Simulation summary

| compound | space group | system | functional | remark | result | experimental value |
|---|---|---|---|---|---|---|
| Sr16Rh8Ta7NbO48 | I4/m | - | r2SCANh | - | formation energy -2.8 eV per atom | - |
| CaCu2S2 | P-3m1 | P substituting for S | r2SCAN with HSE06 band edges | - | (0/−1) CTL above the VBM 0.18 eV; (0/−1) CTL below the CBM 2.24 eV | - |
| orthorhombic calcium metatantalate | - | on the r2SCAN structure | HSE06, changed by as much as spin-orbit coupling changes the semilocal one | - | theoretical band gap 5.1 eV | CaTa2O6 (phase not stated): band gap 4.0 eV |
| Tl3In3VBr8 | R-3m | - | r2SCAN+U+rVV10 | - | magnitude of ms(V) with SOC 2.62 Bohr magnetons | - |
| LiTi(CN2)2 | Pbcn | - | r2SCAN meta-GGA | - | mass density 2.64 g/cm^3; E_hull (compound itself excluded from the hull) 102 meV/atom; cohesive energy (E_coh) 5.72 eV per atom; electronic DOS g(EF) 0.08 per eV per atom | - |
| Li2GaC3 | P-3m1 | - | r2SCAN meta-GGA | - | mass density 2.87 g/cm^3; E_hull (compound itself excluded from the hull) 95 meV/atom; cohesive energy (E_coh) 4.88 eV per atom; electronic DOS g(EF) 0.22 per eV per atom | - |
| Rb2KYF6 | P21/c | holes | HSE06+SOC | The holes are so heavy that they may hop rather than move in bands, which the calculation assumes | S at carrier concentration 1e+18 cm⁻³ and T = 600 K 912 μV/K; S at carrier concentration 1e+19 cm⁻³ and T = 600 K 714 μV/K; S at carrier concentration 1e+20 cm⁻³ and T = 600 K 516 μV/K; S at carrier concentration 1e+21 cm⁻³ and T = 600 K 319 μV/K | - |
| TiSn9O20 | C2/m | H interstitial | r2SCAN with HSE06 band edges | further charges may be stable | (+1/0) CTL above the VBM 2.83 eV; (+1/0) CTL below the CBM 0.44 eV | - |
| BaMg2FeH8 | P-3m1 | (10-11)-oriented surface, terminated by a half layer of Ba over 2 H, from the bulk band edges | r2SCAN meta-GGA | - | valence band maximum below the vacuum level 2.8 eV | - |
| B1 lanthanum antimonide | - | - | r2SCAN+rVV10 | - | mean atomic volume 35 Å³ per atom | volume 34.35 Å³/atom (diffraction) |
| Y8AuP3S4 | R-3m | - | r2SCAN meta-GGA | - | mean atomic volume 22 Å³ per atom | - |
| InZr5N4 | C2/m | - | r2SCAN meta-GGA | - | theoretical band gap 0.0 eV | - |